Q: What does HSE06 give for Li₂BeGeS₄ in I4̄?
A: The computed energy band gap is 3.9 eV.

Q: What does r²SCAN give for CoGaV₃Se₈ in R3m?
A: The computed energy band gap is 0.7 eV.

Task: estimate the HSE06 result for Sr₂SnBi₂ in Immm.
Answer: computed energy band gap 0.0 eV

Task: estimate the DD-RSH-CAM result for Ba3W2O9 in R-3m.
Answer: computed energy band gap 5.4 eV

Task: estimate the HSE12 result for RbNaLi₂Te₂ in P4mm.
Answer: computed energy band gap 2.9 eV

As measured, unstrained FeS (phase not stated) has a band gap of 0.1 eV.
Q: What does HSE06+D3(BJ) give for FeS in P4/nmm (under uniaxial strain of +1% in the [100] direction)?
A: The computed energy band gap is 0.0 eV.

Task: estimate the HSE06 result for SrAu₃Sb₂ in P1̄.
Answer: computed energy band gap 0.0 eV

Q: What does PBEsol give for RhPd3Au5 in Imm2?
A: The computed energy band gap is 0.0 eV.

Task: estimate the HSE06 result for Pt2Au3 in R-3m (+1% biaxial strain in the (0001) plane).
Answer: computed energy band gap 0.0 eV

Q: What does r²SCAN give for Rh₃Sn₄ (100) in C2/m (slab thickness = 12.5 Å)?
A: The computed energy band gap is 0.0 eV.

In the lab, CuSe2 (Pa-3) shows a band gap of 0 eV (a metal, no gap).
Task: estimate the r²SCAN result for CuSe2 in Pa-3.
Answer: computed energy band gap 0.0 eV

Task: estimate the HSE06 result for Mn2PdTe6 in P-31m.
Answer: computed energy band gap 0.0 eV